Calculated properties

Zr3Ir (Cmcm) by DFT (r2SCAN) → E_above_hull 46 meV per atom, cohesive energy of the solid 6.58 eV per atom, density of states at the Fermi energy 1.11 per eV per atom, unrenormalised electronic heat capacity coefficient 10.44 mJ/(mol K²), volumetric mass density 9.13 g cm⁻³, SOC-corrected formation energy -0.526 eV per atom [measured: Zr3Ir (I-42m): Sommerfeld coefficient 17.88 mJ/(mol K²) (from the heat capacity, on a polycrystal)]
YCo3 (R-3m) by DFT (r2SCAN) → E_above_hull 42 meV per atom, cohesive energy of the solid 4.66 eV per atom, density of states at the Fermi energy 0.88 per eV per atom, unrenormalised electronic heat capacity coefficient 8.28 mJ/(mol K²), volumetric mass density 7.51 g cm⁻³
BaEuCd4 (P6/mmm) by DFT (r2SCAN) → E_above_hull 0.0 meV per atom, cohesive energy of the solid 1.80 eV per atom, density of states at the Fermi energy 0.68 per eV per atom, unrenormalised electronic heat capacity coefficient 9.60 mJ/(mol K²), volumetric mass density 6.78 g cm⁻³
HfPt5P (P4/mmm) by DFT (r2SCAN) → E_above_hull 2 meV per atom, cohesive energy of the solid 6.31 eV per atom, density of states at the Fermi energy 0.35 per eV per atom, unrenormalised electronic heat capacity coefficient 5.67 mJ/(mol K²), volumetric mass density 17.79 g cm⁻³, SOC-corrected formation energy -0.824 eV per atom
Mg2Co5GaB2 (P4/mbm) by DFT (r2SCAN) → E_above_hull 16 meV per atom, cohesive energy of the solid 4.41 eV per atom, density of states at the Fermi energy 0.40 per eV per atom, unrenormalised electronic heat capacity coefficient 9.4 mJ/(mol K²), volumetric mass density 6.85 g cm⁻³
LaCeNiSe4 (P21/m) by DFT (r2SCAN) → E_above_hull 71 meV per atom, cohesive energy of the solid 4.91 eV per atom, density of states at the Fermi energy 0.47 per eV per atom, unrenormalised electronic heat capacity coefficient 7.70 mJ/(mol K²), volumetric mass density 6.40 g cm⁻³
AgGa5Al4 (C2/m) by DFT (r2SCAN) → E_above_hull 120 meV per atom, cohesive energy of the solid 3.03 eV per atom, density of states at the Fermi energy 0.33 per eV per atom, unrenormalised electronic heat capacity coefficient 7.8 mJ/(mol K²), volumetric mass density 5.15 g cm⁻³
Ca2Pt3Zn (R-3m) by DFT (r2SCAN) → E_above_hull 0.0 meV per atom, cohesive energy of the solid 4.76 eV per atom, density of states at the Fermi energy 0.29 per eV per atom, unrenormalised electronic heat capacity coefficient 4.14 mJ/(mol K²), volumetric mass density 11.02 g cm⁻³, SOC-corrected formation energy -0.956 eV per atom
Mg2RhIn (P63/mmc) by DFT (r2SCAN) → E_above_hull 26 meV per atom, cohesive energy of the solid 3.22 eV per atom, density of states at the Fermi energy 0.56 per eV per atom, unrenormalised electronic heat capacity coefficient 5.28 mJ/(mol K²), volumetric mass density 5.75 g cm⁻³
Ca4Cr7Al51 (P-3m1) by DFT (r2SCAN) → E_above_hull 16 meV per atom, cohesive energy of the solid 3.63 eV per atom, density of states at the Fermi energy 0.34 per eV per atom, unrenormalised electronic heat capacity coefficient 49.0 mJ/(mol K²), volumetric mass density 3.07 g cm⁻³
Y2CuAgGa2 (P3m1) by DFT (r2SCAN) → E_above_hull 29 meV per atom, cohesive energy of the solid 4.00 eV per atom, density of states at the Fermi energy 0.38 per eV per atom, unrenormalised electronic heat capacity coefficient 5.34 mJ/(mol K²), volumetric mass density 6.71 g cm⁻³
Y2RhZn2 (C2/c) by DFT (r2SCAN) → E_above_hull 80 meV per atom, cohesive energy of the solid 3.87 eV per atom, density of states at the Fermi energy 0.76 per eV per atom, unrenormalised electronic heat capacity coefficient 9.00 mJ/(mol K²), volumetric mass density 6.67 g cm⁻³
BaMg11 (I41/amd) by DFT (r2SCAN) → E_above_hull 0.0 meV per atom, cohesive energy of the solid 1.79 eV per atom, density of states at the Fermi energy 0.31 per eV per atom, unrenormalised electronic heat capacity coefficient 8.6 mJ/(mol K²), volumetric mass density 2.15 g cm⁻³
Ca3Ce2PaP6 (C2/m) by DFT (r2SCAN) → E_above_hull 2 meV per atom, cohesive energy of the solid 4.95 eV per atom, density of states at the Fermi energy 0.87 per eV per atom, unrenormalised electronic heat capacity coefficient 24.5 mJ/(mol K²), volumetric mass density 4.57 g cm⁻³, SOC-corrected formation energy -1.553 eV per atom
LuIr3B2 (P6/mmm) by DFT (r2SCAN) → E_above_hull 14 meV per atom, cohesive energy of the solid 7.08 eV per atom, density of states at the Fermi energy 0.28 per eV per atom, unrenormalised electronic heat capacity coefficient 3.96 mJ/(mol K²), volumetric mass density 16.26 g cm⁻³, SOC-corrected formation energy -0.714 eV per atom
Ca3PtGa3 (C2/m) by DFT (r2SCAN) → E_above_hull 34 meV per atom, cohesive energy of the solid 3.64 eV per atom, density of states at the Fermi energy 0.62 per eV per atom, unrenormalised electronic heat capacity coefficient 10.22 mJ/(mol K²), volumetric mass density 5.25 g cm⁻³, SOC-corrected formation energy -0.710 eV per atom
Ta2GeC (P63/mmc) by DFT (r2SCAN) → E_above_hull 1 meV per atom, cohesive energy of the solid 7.39 eV per atom, density of states at the Fermi energy 0.29 per eV per atom, unrenormalised electronic heat capacity coefficient 2.68 mJ/(mol K²), volumetric mass density 13.11 g cm⁻³, SOC-corrected formation energy -0.535 eV per atom
Rh5Te8 (P-3m1) by DFT (r2SCAN) → E_above_hull 22 meV per atom, cohesive energy of the solid 3.92 eV per atom, density of states at the Fermi energy 0.70 per eV per atom, unrenormalised electronic heat capacity coefficient 21.4 mJ/(mol K²), volumetric mass density 8.31 g cm⁻³, SOC-corrected formation energy -0.420 eV per atom
ScTaFe4 (F-43m) by DFT (r2SCAN) → E_above_hull 10 meV per atom, cohesive energy of the solid 5.23 eV per atom, density of states at the Fermi energy 0.59 per eV per atom, unrenormalised electronic heat capacity coefficient 8.28 mJ/(mol K²), volumetric mass density 8.93 g cm⁻³, SOC-corrected formation energy -0.126 eV per atom
Ti7S12 (P-1) by DFT (r2SCAN) → E_above_hull 0.0 meV per atom, cohesive energy of the solid 5.17 eV per atom, density of states at the Fermi energy 0.44 per eV per atom, unrenormalised electronic heat capacity coefficient 19.8 mJ/(mol K²), volumetric mass density 3.39 g cm⁻³
YZrBi (I4/mmm) by r2SCAN+rVV10 → E_above_hull 53 meV per atom, cohesive energy of the solid 5.00 eV per atom, density of states at the Fermi energy 0.80 per eV per atom, unrenormalised electronic heat capacity coefficient 5.67 mJ/(mol K²), volumetric mass density 8.20 g cm⁻³, SOC-corrected formation energy -0.679 eV per atom
Mg4Cu2Ga3 (C2/m) by DFT (r2SCAN) → E_above_hull 78 meV per atom, cohesive energy of the solid 2.69 eV per atom, density of states at the Fermi energy 0.28 per eV per atom, unrenormalised electronic heat capacity coefficient 6.03 mJ/(mol K²), volumetric mass density 4.60 g cm⁻³
CoPtP (F-43m) by DFT (r2SCAN) → E_above_hull 64 meV per atom, cohesive energy of the solid 5.01 eV per atom, density of states at the Fermi energy 0.33 per eV per atom, unrenormalised electronic heat capacity coefficient 2.34 mJ/(mol K²), volumetric mass density 11.71 g cm⁻³, SOC-corrected formation energy -0.395 eV per atom
BaY2In3 (P4/mmm) by DFT (r2SCAN) → E_above_hull 31 meV per atom, cohesive energy of the solid 3.49 eV per atom, density of states at the Fermi energy 0.63 per eV per atom, unrenormalised electronic heat capacity coefficient 8.82 mJ/(mol K²), volumetric mass density 6.08 g cm⁻³
SrZn2Ga2 (I4/mmm) by DFT (r2SCAN) → E_above_hull 0.0 meV per atom, cohesive energy of the solid 2.50 eV per atom, density of states at the Fermi energy 0.31 per eV per atom, unrenormalised electronic heat capacity coefficient 3.60 mJ/(mol K²), volumetric mass density 5.91 g cm⁻³
SrPtSb2 (P21/m) by r2SCAN+rVV10 → E_above_hull 54 meV per atom, cohesive energy of the solid 4.25 eV per atom, density of states at the Fermi energy 0.30 per eV per atom, unrenormalised electronic heat capacity coefficient 2.80 mJ/(mol K²), volumetric mass density 8.22 g cm⁻³, SOC-corrected formation energy -0.818 eV per atom
YSc3Se4 (Cmmm) by DFT (r2SCAN) → E_above_hull 37 meV per atom, cohesive energy of the solid 5.13 eV per atom, density of states at the Fermi energy 0.58 per eV per atom, unrenormalised electronic heat capacity coefficient 10.96 mJ/(mol K²), volumetric mass density 5.26 g cm⁻³
Hf3ZrAl2 (Fmm2) by DFT (r2SCAN) → E_above_hull 53 meV per atom, cohesive energy of the solid 5.65 eV per atom, density of states at the Fermi energy 0.89 per eV per atom, unrenormalised electronic heat capacity coefficient 12.54 mJ/(mol K²), volumetric mass density 9.22 g cm⁻³, SOC-corrected formation energy -0.321 eV per atom
Mg8Ag6Sn (R-3) by DFT (r2SCAN) → E_above_hull 115 meV per atom, cohesive energy of the solid 2.38 eV per atom, density of states at the Fermi energy 0.36 per eV per atom, unrenormalised electronic heat capacity coefficient 12.6 mJ/(mol K²), volumetric mass density 5.07 g cm⁻³, SOC-corrected formation energy -0.107 eV per atom
SnBi (Imm2) by r2SCAN+rVV10 → E_above_hull 93 meV per atom, cohesive energy of the solid 2.91 eV per atom, density of states at the Fermi energy 0.53 per eV per atom, unrenormalised electronic heat capacity coefficient 2.52 mJ/(mol K²), volumetric mass density 8.96 g cm⁻³, SOC-corrected formation energy 0.106 eV per atom
MoIr3Al2 (P4/mmm) by DFT (r2SCAN) → E_above_hull 21 meV per atom, cohesive energy of the solid 6.48 eV per atom, density of states at the Fermi energy 0.19 per eV per atom, unrenormalised electronic heat capacity coefficient 2.64 mJ/(mol K²), volumetric mass density 14.52 g cm⁻³, SOC-corrected formation energy -0.762 eV per atom
ordered Zr0.5Ti0.5Al (P4/mmm) by DFT (r2SCAN) → E_above_hull 30 meV per atom, cohesive energy of the solid 4.85 eV per atom, density of states at the Fermi energy 0.48 per eV per atom, unrenormalised electronic heat capacity coefficient 2.26 mJ/(mol K²), volumetric mass density 4.51 g cm⁻³